Computed values

We ran PBEsol on PbV$_2$O$_6$ [C222] and found that its mean atomic volume is 14.6 Å^3/atom.
We ran optB86b-vdW on K2AsP2 [Fddd] and found that its mean atomic volume is 28.9 Å^3/atom.
We ran PBEsol on GeO$_2$ [C2/m] and found that its mean atomic volume is 9.9 Å^3/atom. Measurements on GeO2 (P42/mnm) find a volume of 9.22 Å³/atom (diffraction).
When Ba4FeGa2S6F4 [Pnma] is calculated with r²SCAN, the mean atomic volume is 21.5 Å^3/atom. Experiment gives it a volume of 21.54 Å³/atom (293 K, diffraction).